* tetragonal SrCu$_9$Si$_4$ (I4/mcm): r²SCAN reflectance (450 nm) 55 %, reflectance (550 nm) 59 %, reflectance (633 nm) 57 %, reflectance (650 nm) 56 %
* rhombohedral CaMgTe$_2$ (R$\bar{3}$m): PBEsol energy of formation -1.23 eV/atom
* monoclinic silicon(IV) selenide (P2$_1$/c), phosphorus substituting for silicon, Wyckoff 4e, x = 0.34, y = 0.15, z = 0.72: r²SCAN+rVV10 with HSE06 band edges zero phonon line (electron capture at charge +1) 1.66 eV, relaxation energy (electron capture at charge +1) 0.68 eV, mean phonon energy (electron capture at charge +1) 25 meV, lower bound on the Huang Rhys factor (electron capture at charge +1) 27.2, classical barrier to nonradiative capture (electron capture at charge +1) 0.35 eV, emission peak if radiative (electron capture at charge +1) 0.97 eV
* Hf3Nb2In3 (Immm): r²SCAN electrons per atom (filled shells, Hf 5d) 3.1, band centre from the Fermi level (filled shells, Hf 5d) -1.87 eV, electrons per atom (filled shells, Nb 4d) 4.3, band centre from the Fermi level (filled shells, Nb 4d) -1.75 eV, electrons per atom (filled shells, In 5s) 1.0, band centre from the Fermi level (filled shells, In 5s) -6.39 eV
* monoclinic In$_2$AlCrS$_6$ (C2/c): r²SCAN shifted to the HSE06 gap calculated onset above band gap 0.35 eV, onset of direct absorption at 10 per μm 2.93 eV, direct absorption at 589 nm 0.00 per μm, efficiency of an ideal solar cell 0.5 μm thick by direct absorption 10.8 %
* Ba3In2PuO9 (P-3m1): r²SCAN mean electron mass 20.00 m_e
* Ba5Pt2O9 (P321): r²SCAN r2SCAN gap without the coupling 2.40 eV
* tetragonal Y$_3$Rh$_2$Ag (P4/mmm), (001)-plane biaxial strain: +0.75%: PET-OMAD-S (machine-learned potential) energy relative to the unstrained cell 0.938 meV/atom, mean in-plane stress, positive in tension 0.973 GPa
* rhombohedral SrNbF$_6$ (R$\bar{3}$m): r²SCAN nearest neighbours (Nb–F) 1.98 Å, nearest neighbours (Sr–F) 2.41 Å
* Sr2ThHfP4 (P2/m): r²SCAN+rVV10 mean Bader basin volume (Sr) 19.0 Å³, mean Bader basin volume (Th) 21.6 Å³, mean Bader basin volume (Hf) 14.4 Å³, mean Bader basin volume (P) 31.6 Å³
* monoclinic Hf$_3$Zr$_4$P$_8$ (C2/m): r²SCAN states at the Fermi level per eV per atom of its element (Hf 5d) 0.49, states at the Fermi level per eV per atom of its element (Zr 4d) 0.64, states at the Fermi level per eV per atom of its element (P 3p) 0.12
* Bi2WO6 (Pca21): rev-vdW-DF2 energy of formation -1.85 eV/atom; vs experiment: formation enthalpy -1441 kJ/mol, or -1.659 eV/atom (oxide-melt solution calorimetry)
* La4O4Se2S (Amm2), neutral La vacancy, site 2b at 0.5 0 0.02, La-rich: r²SCAN unrelaxed formation energy 13.04 eV
* P6/mmm NbB2(10-11) on Fm-3m Cu(100), fit 3: r²SCAN+rVV10 work of separation 2.93 J/m², shortest distance across 2.01 Å, contact potential -0.186 eV
* tetragonal Li$_2$BaHfO$_4$ (I$\bar{4}$2m): r²SCAN lowest optical phonon at the zone centre (negative if imaginary) 127.3 cm⁻¹
* orthorhombic La$_3$Pd$_2$Zn$_2$Si$_4$ (Immm): r²SCAN field gradient Vzz (Pd) 0.87 ×10²¹ V/m², field gradient's asymmetry (Pd) 0.27, quadrupole coupling size (Pd) 13.9 MHz, highest NQR line (Pd) 4.10 MHz, field gradient Vzz (Zn) 3.08 ×10²¹ V/m², field gradient's asymmetry (Zn) 0.30